ordered W₀.₇₅Mo₀.₂₅ [#223] | PBEsol+DMFT | electronic specific heat coefficient C_el/T 0.909 mJ/(mol K²)
InPd₂Ti₂ [#127], double counting: fixed, bands: r2scan, kelvin: 600 | r2SCAN+DMFT at 600 K with a fixed double counting | magnetic-ion contribution to the states at the poorer edge of the DMFT gap (0 if there is no gap or a wide band sets it) 0.00 % | electronic heat capacity coefficient by DMFT 12.5 mJ/(mol K²)
MoFeGe [F-43m] | r2SCAN meta-GGA | entropy of lattice vibrations at 50 K 3.0 J/(mol K) | entropy of lattice vibrations at 100 K 16.8 J/(mol K) | entropy of lattice vibrations at 200 K 49.8 J/(mol K) | entropy of lattice vibrations at 298 K 75.3 J/(mol K) | entropy of lattice vibrations at 600 K 124.5 J/(mol K) | entropy of lattice vibrations at 1000 K 162.0 J/(mol K)
Co₂Y₂LaB₂O₃ [#139], -0.5% equibiaxial strain in (001) | PBEsol+DMFT | electronic specific heat coefficient C_el/T 7.36 mJ/(mol K²)
ordered Hf₀.₅Zr₀.₂₅Ti₀.₂₅N [#99] | PBEsol+DMFT | electronic specific heat coefficient C_el/T 1.770 mJ/(mol K²)
NiCu3 [Imm2] | r2SCAN meta-GGA | energy above the ground-state hull 39 meV per atom | cohesive energy per atom 4.04 eV per atom | DOS at the Fermi level 0.49 per eV per atom | γ_bare 4.60 mJ/(mol K²) | mass density 9.29 g cm⁻³
Ni₂La₂Ca [#10] | PBEsol+DMFT | electronic specific heat coefficient C_el/T 11.955 mJ/(mol K²)
WVB₂ [#26] | r2SCAN meta-GGA | energy above the ground-state hull 14 meV per atom | cohesive energy per atom 6.94 eV per atom | DOS at the Fermi level 0.44 per eV per atom | γ_bare 4.16 mJ/(mol K²) | mass density 11 g cm⁻³ | SOC-corrected formation energy -0.673 eV per atom
MoPd2Au2 [P-3m1] | PBEsol+DMFT | electronic specific heat coefficient C_el/T 7.655 mJ/(mol K²)
tetragonal barium yttrium tantalate (Ba2YTaO6) | r2SCAN meta-GGA | entropy of lattice vibrations at 50 K 26 J/(mol K) | entropy of lattice vibrations at 100 K 84 J/(mol K) | entropy of lattice vibrations at 200 K 185 J/(mol K) | entropy of lattice vibrations at 298 K 262 J/(mol K) | entropy of lattice vibrations at 600 K 419 J/(mol K) | entropy of lattice vibrations at 1000 K 543 J/(mol K)
Y2PtPd3 [R-3m] | PBEsol+DMFT | electronic specific heat coefficient C_el/T 5.460 mJ/(mol K²)
SrAu₅Si₂Bi [#123] | r2SCAN meta-GGA | energy above the ground-state hull 112 meV per atom | cohesive energy per atom 3.62 eV per atom | DOS at the Fermi level 0.36 per eV per atom | γ_bare 7.65 mJ/(mol K²) | mass density 10.35 g cm⁻³ | SOC-corrected formation energy -0.223 eV per atom
ordered ZnTe₀.₂₅Se₀.₇₅ [#160] | r2SCAN+rVV10 | constant-volume heat capacity (Cv, 50 K) 17.4 J/(mol K) | constant-volume heat capacity (Cv, 100 K) 34.0 J/(mol K) | constant-volume heat capacity (Cv, 200 K) 44.8 J/(mol K) | constant-volume heat capacity (Cv, 298 K) 47.4 J/(mol K) | constant-volume heat capacity (Cv, 600 K) 49.2 J/(mol K) | constant-volume heat capacity (Cv, 1000 K) 49.6 J/(mol K)
Hf2MoGa [P4/mmm] | r2SCAN meta-GGA | energy above the ground-state hull 21 meV per atom | cohesive energy per atom 5.67 eV per atom | DOS at the Fermi level 0.52 per eV per atom | γ_bare 4.88 mJ/(mol K²) | mass density 11.86 g cm⁻³ | SOC-corrected formation energy -0.377 eV per atom
Sn₃CuHf₅ [#193] | r2SCAN, harmonic, at constant volume | harmonic heat capacity C_V at 298 K (r2SCAN) 216.9 J/(mol K)
Al₂NiY [#123] | PBEsol+DMFT | electronic specific heat coefficient C_el/T 8.284 mJ/(mol K²)
W₃VB₄ [#25] | r2SCAN meta-GGA | energy above the ground-state hull 7 meV per atom | cohesive energy per atom 7.20 eV per atom | DOS at the Fermi level 0.41 per eV per atom | γ_bare 7.76 mJ/(mol K²) | mass density 13.38 g cm⁻³ | SOC-corrected formation energy -0.515 eV per atom
Ni₂BiTe₃ [#166] | r2SCAN+rVV10 | energy above the ground-state hull 49 meV per atom | cohesive energy per atom 3.49 eV per atom | DOS at the Fermi level 0.46 per eV per atom | γ_bare 6.48 mJ/(mol K²) | mass density 8.21 g cm⁻³ | SOC-corrected formation energy -0.184 eV per atom
FeBi₂CaO₆ [#146] | r2SCAN+U | constant-volume heat capacity (Cv, 50 K) 42 J/(mol K) | constant-volume heat capacity (Cv, 100 K) 100 J/(mol K) | constant-volume heat capacity (Cv, 200 K) 178 J/(mol K) | constant-volume heat capacity (Cv, 298 K) 211 J/(mol K) | constant-volume heat capacity (Cv, 600 K) 238 J/(mol K) | constant-volume heat capacity (Cv, 1000 K) 245 J/(mol K)
thallium(I) oxide (Tl2O) [#166] | r2SCAN+rVV10 | constant-volume heat capacity (Cv, 50 K) 40.5 J/(mol K) | constant-volume heat capacity (Cv, 100 K) 57.6 J/(mol K) | constant-volume heat capacity (Cv, 200 K) 69.0 J/(mol K) | constant-volume heat capacity (Cv, 298 K) 72.0 J/(mol K) | constant-volume heat capacity (Cv, 600 K) 74.1 J/(mol K) | constant-volume heat capacity (Cv, 1000 K) 74.7 J/(mol K); vs expt.: heat capacity 78.9 J/(mol K) (298.15 K)
ZrVS3Se [P3m1], on the lattice of ZrSnS3Se | PBEsol+DMFT | electronic specific heat coefficient C_el/T 88.74 mJ/(mol K²)
BaCaLa [P4/nmm] | r2SCAN meta-GGA | energy above the ground-state hull 34 meV per atom | cohesive energy per atom 2.65 eV per atom | DOS at the Fermi level 0.98 per eV per atom | γ_bare 6.90 mJ/(mol K²) | mass density 3.60 g cm⁻³
Al₃Zr₂Mg [#166] | r2SCAN meta-GGA | energy above the ground-state hull 60 meV per atom | cohesive energy per atom 4.40 eV per atom | DOS at the Fermi level 0.46 per eV per atom | γ_bare 6.48 mJ/(mol K²) | mass density 4.30 g cm⁻³
Cr₄GaAuS₈ [#216] | r2SCAN meta-GGA | entropy of lattice vibrations at 50 K 31 J/(mol K) | entropy of lattice vibrations at 100 K 99 J/(mol K) | entropy of lattice vibrations at 200 K 246 J/(mol K) | entropy of lattice vibrations at 298 K 361 J/(mol K) | entropy of lattice vibrations at 600 K 589 J/(mol K) | entropy of lattice vibrations at 1000 K 763 J/(mol K)
AlMn₃V₂ [#164], double counting: fixed, bands: pbesol, kelvin: 600 | PBEsol+DMFT at 600 K with a fixed double counting | magnetic-ion contribution to the states at the poorer edge of the DMFT gap (0 if there is no gap or a wide band sets it) 0.00 % | electronic heat capacity coefficient by DMFT 29.4 mJ/(mol K²)
RbPdThS3 [P21/m] | r2SCAN+rVV10 | energy above the ground-state hull 66 meV per atom | cohesive energy per atom 5.06 eV per atom | DOS at the Fermi level 0.13 per eV per atom | γ_bare 1.80 mJ/(mol K²) | mass density 5.22 g cm⁻³ | SOC-corrected formation energy -1.580 eV per atom
Al₂Au₃Ba [#63] | r2SCAN meta-GGA | energy above the ground-state hull 0.0 meV per atom | cohesive energy per atom 3.97 eV per atom | DOS at the Fermi level 0.46 per eV per atom | γ_bare 6.54 mJ/(mol K²) | mass density 9.96 g cm⁻³ | SOC-corrected formation energy -0.744 eV per atom
IrFe₃ [#225] | r2SCAN meta-GGA | energy above the ground-state hull 7 meV per atom | cohesive energy per atom 5.44 eV per atom | DOS at the Fermi level 0.28 per eV per atom | γ_bare 2.68 mJ/(mol K²) | mass density 11.74 g cm⁻³ | SOC-corrected formation energy -0.157 eV per atom
alpha-AlF3 [R-3c] | DFT (PBEsol) | coefficient of linear expansion at 300 K averaged over the three principal axes 20.14 ×10⁻⁶ K⁻¹ | CTE perpendicular to c at 300 K 28.90 ×10⁻⁶ K⁻¹ | c-axis coefficient of thermal expansion (CTE) at 300 K 2.613 ×10⁻⁶ K⁻¹ | Grüneisen parameter at 300 K 0.703 | heat capacity C_p at 300 K 75.88 J/(mol K) | entropy at 298.15 K 68.60 J/(mol K); vs expt.: heat capacity 75.1 J/(mol K) (298 K), standard entropy 66.44 J/(mol K) (298 K)
ordered AgGa₂.₅Al₂.₅ [#12] | r2SCAN meta-GGA | energy above the ground-state hull 132 meV per atom | cohesive energy per atom 3.04 eV per atom | DOS at the Fermi level 0.31 per eV per atom | γ_bare 4.44 mJ/(mol K²) | mass density 5.57 g cm⁻³
RuLiO₃ [#161] | PBEsol+DMFT | electronic specific heat coefficient C_el/T 13.995 mJ/(mol K²)
lithium hydroxide (LiOH) [#129] | r2SCAN+rVV10 | entropy of lattice vibrations at 50 K 2.4 J/(mol K) | entropy of lattice vibrations at 100 K 8.4 J/(mol K) | entropy of lattice vibrations at 200 K 24.9 J/(mol K) | entropy of lattice vibrations at 298 K 41.4 J/(mol K) | entropy of lattice vibrations at 600 K 79.8 J/(mol K) | entropy of lattice vibrations at 1000 K 112.2 J/(mol K); vs expt.: standard entropy 42.81 J/(mol K) (298.15 K, evaluated compilation)